DFT results

Within r²SCAN, Au2Hg3Sc3 (P-62m) is found to have a width of hyperbolic range of 0.00 eV and a mean interband ε2 from 800 to 2500 nm of 31.
M-Nb2O5 (I4/mmm) was studied in r²SCAN, where its volume equals 14.2 Å³/atom. In the lab, Nb2O5 (I4/mmm) shows a volume of 14.29 Å³/atom (diffraction).
AuPdSc2 (Fm-3m) was studied in r²SCAN, where its elastic constant (C11) equals 159 GPa, its elastic constant (C12) equals 100 GPa and its elastic constant (C44) equals 41.8 GPa.
Within r²SCAN, Au2MgPd8 (C2/m) is found to have a states at the Fermi level per eV per atom of its element (Pd 4d) of 1.15 and a states at the Fermi level per eV per atom of its element (Au 5d) of 0.27.
AuCu3-type ThSn3 (Pm-3m) was studied in r²SCAN, where its states at Fermi level with spin-orbit coupling equals 0.70 per eV per atom.
Within r2SCAN + spin-orbit coupling, IrO9P3 (Cc) is found to have a r2SCAN gap with the coupling of 2.68 eV.
PbSr3Te4 (Pmmm) was studied in r2SCAN+rVV10 shifted to the HSE06 gap, where its refractive index at 589 nm (along a) equals 3.01, its refractive index at 589 nm (along b) equals 4.02 and its refractive index at 589 nm (along c) equals 2.96.
Within r²SCAN, In2Na3 (I2_13) is found to have a shear modulus of 3 GPa and a Young's modulus of 8 GPa.
Within r²SCAN, CaCu5Y4 (P4/mmm) is found to have an interband ε2 (3 eV) of 6.9 and an interband ε2 (5 eV) of 7.4.
Within HSE06, Hf3O8Sn (P2) is found to have a volume of 12.0 Å³/atom.
Within r2SCAN shifted to the HSE06 gap + spin-orbit coupling, At6K2Ti (Fm-3m) is found to have a direct absorption at 589 nm of 16 per μm and an efficiency of an ideal solar cell 0.5 μm thick by direct absorption of 31.5 %.
Within r2SCAN+rVV10 shifted to the HSE06 gap, F2OSb4Sr8 (I4/mmm) is found to have a refractive index at long wavelengths of 2.64, an electronic permittivity of 6.95, a refractive index at 589 nm of 3.04, a birefringence at long wavelengths of 0.081, a birefringence at 589 nm of 0.093 and an onset of direct absorption at 1 per μm of 1.67 eV.
CsNa2SbO4 (I-42m) was studied in r²SCAN, where its volume equals 18.2 Å³/atom.
Al3PdSc2 (R-3m) was studied in r²SCAN, where its reflectance (450 nm) equals 44 %, its reflectance (550 nm) equals 55 %, its reflectance (633 nm) equals 58 % and its reflectance (650 nm) equals 60 %.
Within r2SCAN with HSE06 band edges, a Ta monovacancy in cubic double perovskite Ba2O6ScTa (in the growth that favours it most) is found to have a formation energy with Fermi level at valence band top (charge +2) of 3.38 eV, a formation energy with Fermi level at valence band top (charge 0) of 6.16 eV, a formation energy with Fermi level at valence band top (charge -1) of 7.59 eV and a formation energy with Fermi level at valence band top (charge -5) of 14.82 eV.
Within r²SCAN, LaMg9Al2 (I41/amd) is found to have a field gradient Vzz (La) of -1.02 ×10²¹ V/m², a field gradient's asymmetry (La) of 0.00, a quadrupole coupling size (La) of 5.10 MHz, a highest NQR line (La) of 1.09 MHz, a field gradient Vzz (Al) of 1.13 ×10²¹ V/m² and a field gradient's asymmetry (Al) of 0.85.